Crystal  Symmetry  Case  Theory  Remark  Result  experiment
Pd3Au12In intermetallic  P4/mmm  -  r2SCAN  -  hull distance 43 meV per atom; cohesion energy 3.59 eV per atom; N(E_F) 0.26 per eV per atom; unenhanced Sommerfeld coefficient γ 9.8 mJ/(mol K²); mass density 16.89 g/cm^3; E_form (SOC) -0.104 eV per atom  -
BaMg2O3  Immm  -  r2SCAN  -  isochoric heat capacity C_V at T = 50 K 17.4 J/(mol K); isochoric heat capacity C_V at T = 100 K 46.8 J/(mol K); isochoric heat capacity C_V at T = 200 K 96.0 J/(mol K); isochoric heat capacity C_V at T = 298 K 120.0 J/(mol K); isochoric heat capacity C_V at T = 600 K 141.0 J/(mol K); isochoric heat capacity C_V at T = 1000 K 146.4 J/(mol K)  -
Sn3Te2Se  C2/c  -  r²SCAN+rVV10  -  hull distance 29 meV per atom; cohesion energy 3.34 eV per atom; N(E_F) 0.006 per eV per atom; unenhanced Sommerfeld coefficient γ 0.084 mJ/(mol K²); mass density 6.36 g/cm^3; E_form (SOC) -0.308 eV per atom  -
gallium aluminum telluride (GaAlTe3)  R3c  -  PET-OMAD-S (machine-learned potential)  -  lowest zone-center optical phonon frequency (negative if imaginary) 45.63 cm⁻¹; mean linear expansion coefficient α at 300 K 12.18 ppm/K; Grüneisen constant γ at 300 K 1.377; isobaric heat capacity C_p at T = 300 K 121.95 J/(mol K); entropy at 298.15 K 209.50 J/(mol K)  -
TiMn2Co intermetallic  F-43m  -  r2SCAN  -  hull distance 105 meV per atom; cohesion energy 4.10 eV per atom; N(E_F) 0.45 per eV per atom; unenhanced Sommerfeld coefficient γ 4.20 mJ/(mol K²); mass density 6.70 g/cm^3  -
Mg4P6N12Te  R3m  -  first-order quasi-harmonic phonons in HSE06 (with r²SCAN's k-mesh correction)  -  HSE06 bulk modulus (Reuss average) at 300 K 134.3 GPa; mean linear thermal expansion coefficient from 300 to 1000 K calculated with HSE06 4.0 ppm/K; mean linear thermal expansivity α_V/3 at 300 K from HSE06 2.4 ppm/K; mode-averaged Gruneisen parameter ⟨γ⟩ from HSE06 at T = 300 K 0.53; constant-pressure heat capacity C_p at 300 K (HSE06) 340 J/(mol K); HSE06 thermal pressure coefficient at 300 K 0.99 MPa/K  -
nickel palladium selenide (Ni2PdSe4)  Cmmm  -  PBEsol+DMFT  -  coefficient of the T-linear term in the electronic heat capacity 14.721 mJ/(mol K²)  -
Y2Al3Sn4 intermetallic  Cmce  -  r2SCAN  -  hull distance 127 meV per atom; cohesion energy 3.86 eV per atom; N(E_F) 0.32 per eV per atom; unenhanced Sommerfeld coefficient γ 6.84 mJ/(mol K²); mass density 5.78 g/cm^3; E_form (SOC) -0.299 eV per atom  -
titanium cobalt nickel silicide (Ti2CoNiSi2)  R3m  under biaxial strain of +3% in the (0001) plane  PBEsol+DMFT  -  coefficient of the T-linear term in the electronic heat capacity 12.102 mJ/(mol K²)  -
HoAuSn intermetallic  P63mc  -  r2SCAN  4f levels left out  hull distance 64 meV per atom; N(E_F) 0.11 per eV per atom; unenhanced Sommerfeld coefficient γ 0.81 mJ/(mol K²); mass density 11.47 g/cm^3; E_form (SOC) -0.907 eV per atom  -
Zr9Mo4O3  P63/mmc  -  r2SCAN  -  hull distance 0.0 meV per atom; cohesion energy 6.32 eV per atom; N(E_F) 0.62 per eV per atom; unenhanced Sommerfeld coefficient γ 23.4 mJ/(mol K²); mass density 7.55 g/cm^3  -
Cu3SeS2  Cmcm  -  r2SCAN  -  hull distance 68 meV per atom; cohesion energy 3.55 eV per atom; N(E_F) 0.28 per eV per atom; unenhanced Sommerfeld coefficient γ 3.96 mJ/(mol K²); mass density 5.14 g/cm^3  -
lutetium gold germanide (LuAuGe)  P63mc  -  r2SCAN  -  hull distance 0.0 meV per atom; cohesion energy 4.70 eV per atom; N(E_F) 0.11 per eV per atom; unenhanced Sommerfeld coefficient γ 0.75 mJ/(mol K²); mass density 12.35 g/cm^3; E_form (SOC) -0.844 eV per atom  Sommerfeld coefficient 0.741 mJ/(mol K²) (from the low-temperature heat capacity, on a single crystal)
Pu2AsON  P3m1  -  r2SCAN  -  hull distance 0.0 meV per atom; cohesion energy 5.45 eV per atom; N(E_F) 0.38 per eV per atom; unenhanced Sommerfeld coefficient γ 4.45 mJ/(mol K²); mass density 11.21 g/cm^3; E_form (SOC) -2.092 eV per atom  -
Zr5Ru6Ga intermetallic  Immm  -  r2SCAN  -  hull distance 0.0 meV per atom; cohesion energy 6.45 eV per atom; N(E_F) 0.21 per eV per atom; unenhanced Sommerfeld coefficient γ 5.9 mJ/(mol K²); mass density 9.39 g/cm^3  -
epsilon-ZrH2  I4/mmm  -  PET-OMAD-S (machine-learned potential)  -  mean linear expansion coefficient α at 300 K 10.68 ppm/K; Grüneisen constant γ at 300 K 2.145; isobaric heat capacity C_p at T = 300 K 30.90 J/(mol K); entropy at 298.15 K 35.04 J/(mol K)  linear thermal expansion coefficient 9.3 10⁻⁶/K (polycrystal, 297 to 573 K, X-ray diffraction), heat capacity 31 J/(mol K) (single crystal, 298 K), standard entropy 35 J/(mol K) (single crystal, 298 K)